DFT results

Q: What does r2SCAN+rVV10 give for a cubic Ir3Ge7 (100)/orthorhombic Zn2SnO4 (001) [spinel (100)] stack?
A: The minimum interfacial distance is 1.89 Å.

Task: estimate the r2SCAN result for Mg4Pd3AuAl2 [C2].
Answer: ΔE_f -0.62 eV/atom

Q: What does rSCAN give for YLuW2N6 [C2/c] (remark: doubtful: it includes the strain energy of another functional's geometry)?
A: The mixing enthalpy with respect to C2/c YWN3 and C2/c LuWN3 is 10.85 meV/atom.

Task: estimate the r2SCAN+rVV10 shifted to the HSE06 gap result for Ba2SnSbAs [P21/m].
Answer: calculated onset–gap separation (E_onset − E_gap) 1.01 eV, photon energy hν at the 10 per micron onset of direct absorption 1.79 eV, absorption coefficient at 589 nm from direct transitions 16 per μm and limiting efficiency of a 0.5-micrometre-thick solar cell based on the direct absorption spectrum 2.8 %

Task: estimate the r2SCAN result for Nd4FeOS6 [P63mc].
Answer: shortest Nd–O bond length 2.32 Å, shortest Fe–S bond length 2.46 Å and shortest Nd–S bond length 2.77 Å

Q: What does r2SCAN give for Y12Co5Hg [Immm]?
A: The largest local moment is 1.53 μ_B, the magnetization is 0.00 T, the absolute spin polarisation at the Fermi level is 0.00 % and the energy of the lowest non-ferromagnetic order relative to the ferromagnetic state is -30 meV per magnetic atom.

Q: What does r2SCAN+rVV10 shifted to the HSE06 gap give for Ba2AgUS5 [Cmc21]?
A: The calculated onset–gap separation (E_onset − E_gap) is 0.11 eV, the photon energy hν at the 10 per micron onset of direct absorption is 2.80 eV, the absorption coefficient at 589 nm from direct transitions is 3.1 per μm and the limiting efficiency of a 0.5-micrometre-thick solar cell based on the direct absorption spectrum is 25.8 %.

Task: estimate the r2SCAN + spin-orbit coupling result for holes in CdCON2H4Cl2 [P-1] (remark: The holes are so heavy that they may hop rather than move in bands, which the calculation assumes).
Answer: peak thermoelectric power factor per relaxation time at 300 K 5.6 ×10¹⁰ W/(m K² s), peak thermoelectric power factor per relaxation time at 600 K 4.8 ×10¹⁰ W/(m K² s) and peak thermoelectric power factor per relaxation time at 900 K 4.0 ×10¹⁰ W/(m K² s)

Q: What does r2SCAN give for tau-Ti3Ni20B6?
A: The atomic volume is 9.8 A^3/atom.

Task: estimate the r2SCAN+rVV10 and r2SCAN result for SrLaAgSe2S [Cmcm].
Answer: electron polaron coupling constant α 1.95, electron polaron binding energy 50 meV, e⁻ polaron eff. mass 1.2 mₑ, hole Fröhlich coupling constant 2.08, hole polaron stabilization energy 53 meV and m_pol (holes) 1.4 mₑ

Task: estimate the r2SCAN+rVV10 result for C10H8Cl2CoN2 [P-1].
Answer: principal component of the electric field gradient at the cobalt site 9.38 ×10²¹ V/m², (V_xx − V_yy)/V_zz at the Co site 0.73, magnitude of C_Q(Co) 95.3 MHz and Co NQR frequency ν_NQR (highest line) 19.3 MHz

Task: estimate the r2SCAN result for CaMg5Se6 [C2/m].
Answer: Pugh ratio (K/G) 1.49, longitudinal wave velocity 5.39 km/s, v_t 3.21 km/s, mean sound velocity v_m 3.56 km/s, Debye temperature θ_D 381 K and minimum lattice thermal conductivity 0.85 W m-1 K-1

Task: estimate the r2SCAN result for Ba3Lu4O9 [R3] (-0.75% uniaxial strain along [1-100]).
Answer: lattice parameter along the a axis 5.969 Å, cell parameter along the c axis 24.91 Å, calculated density 8.097 g/cm^3, average nearest-neighbor distance ⟨d_NN⟩ 2.266 Å, shortest Ba–neighbor distance in the first coordination shell 2.684 Å and longest Ba–X distance (X = first-shell neighbor) 2.761 Å
When unstrained Ba3Lu4O9 (R3) is measured, a = 6.03, c = 24.753 Å (diffraction).

Task: estimate the r2SCAN result for the (010) surface of clinopyroxene CaZnGe2O6 [C2/c] (ending in 2 O over Ca, from the bulk band edges).
Answer: CBM depth below vacuum 4.06 eV

Task: estimate the r2SCAN+rVV10 result for HgBeTe2 [Cm] (at 300 K).
Answer: lattice thermal conductivity (κ_l) along [100] 1.2 W m-1 K-1, κ_L,b 2.1 W m-1 K-1 and lattice thermal conductivity κ_l in the c direction 1.5 W m-1 K-1

Task: estimate the HSE06 result for Rb4Ta2S11 [Pca21].
Answer: calculated band-gap energy 2.61 eV

Task: estimate the r2SCAN result for monoclinic HfF4.
Answer: 11 component of the elastic stiffness tensor in Voigt notation 294 GPa, 12 component of the elastic stiffness tensor in Voigt notation 103 GPa, 13 component of the elastic stiffness tensor in Voigt notation 79.3 GPa, 22 component of the elastic stiffness tensor in Voigt notation 265 GPa, 23 component of the elastic stiffness tensor in Voigt notation 115 GPa and 33 component of the elastic stiffness tensor in Voigt notation 223 GPa

Q: What does r2SCAN give for SrCa2GeN [P4/mmm]?
A: The real part of the dielectric function at 633 nm is 4.1 and the ε_2 at 633 nm is 1.5.

Q: What does r2SCAN give for FrBO2 [R-3c]?
A: The E_above_hull is 0.0 meV/atom, the calculated density is 5.47 g/cm^3 and the heat of formation with spin-orbit effects included is -2.379 eV/atom.

Task: estimate the r2SCAN result for Sr2AlSi2 [C2/m].
Answer: principal component of the electric field gradient at the aluminum site 0.79 ×10²¹ V/m², (V_xx − V_yy)/V_zz at the Al site 0.40, magnitude of C_Q(Al) 2.79 MHz and Al NQR frequency ν_NQR (highest line) 0.813 MHz

Task: estimate the r2SCAN result for YAg5Zn2 [Immm].
Answer: hyperbolic spectral bandwidth Δ(ħω) 0.00 eV and mean imaginary part of the interband dielectric function from 800 to 2500 nm 45

Q: What does PBEsol give for LiFeBr4 [I-4]?
A: The average electron effective mass is 3.47 mₑ.

Q: What does r2SCAN+U give for Bi2CuMnO6 [C2]?
A: The d(log moment)/d(log volume) is 0.25 and the B is 107 GPa.

Task: estimate the r2SCAN result for NiRh4Pt4 [I4/mmm].
Answer: absorption cross section per unit volume of a small sphere in water from 400 to 700 nm 9.2 μm²/μm³ and absorption cross section per unit volume of a small sphere in water from 700 to 1350 nm 1.9 μm²/μm³

Task: estimate the r2SCAN+U result for Sr6Co2RuO12 [C2/m].
Answer: calculated density 5.59 g/cm^3

Q: What does r2SCAN give for Na2Cu2CrTe4 [C2/m]?
A: The partial DOS of Cu 3d states at E_F per eV and Cu atom is 0.24, the partial DOS of Cr 3d states at E_F per eV and Cr atom is 0.081, the partial DOS of Te 5s states at E_F per eV and Te atom is 0.004 and the partial DOS of Te 5p states at E_F per eV and Te atom is 0.46.

Task: estimate the r2SCAN result for NaIn2GaI4 [P2/m] (-0.75% uniaxial strain along [001]).
Answer: frequency of the lowest Γ-point optical mode (negative values denote imaginary frequencies) 23.84 cm^-1, mean high-frequency relative permittivity 5.992 and n_avg (long-wavelength limit, mean over directions) 2.448

Q: What does r2SCAN give for SrAl2O4 [P21]?
A: The spontaneous polarisation is 3.8 μC/cm², the ferroelectric switching barrier (upper bound) is 9.9 meV/atom, the upper limit on the depth of the polar energy well is 9.9 meV/atom, the upper limit of the intrinsic coercive field is 67.4 MV/cm and the energy of the nonpolar reference structure relative to the polar phase is 9.9 meV/atom.

Task: estimate the the study of doping limits (r2SCAN, against HSE06's band edges) result for Ti(CO3)2 [Pa-3].
Answer: n-type pinning energy below the CBM -0.24 eV

Q: What does r2SCAN give for Y2MgCoC [P4/mmm]?
A: The calculated band-gap energy is 0.00 eV.

Q: What does r2SCAN+rVV10 give for Rb2Ta3Cl9 [C2/m]?
A: The n(Rb 4p) per atom summed over filled states is 6.0, the Rb 4p-band center vs. VBM (occupied states) is -11.02 eV, the n(Ta 5d) per atom summed over filled states is 3.5, the Ta 5d-band center vs. VBM (occupied states) is -3.17 eV, the n(Cl 3p) per atom summed over filled states is 5.4 and the Cl 3p-band center vs. VBM (occupied states) is -4.48 eV.

Task: estimate the PBEsol result for K2TaNb5O16 [P1] (remark: doubtful: the cell isn't fully relaxed).
Answer: ΔE_f -2.67 eV/atom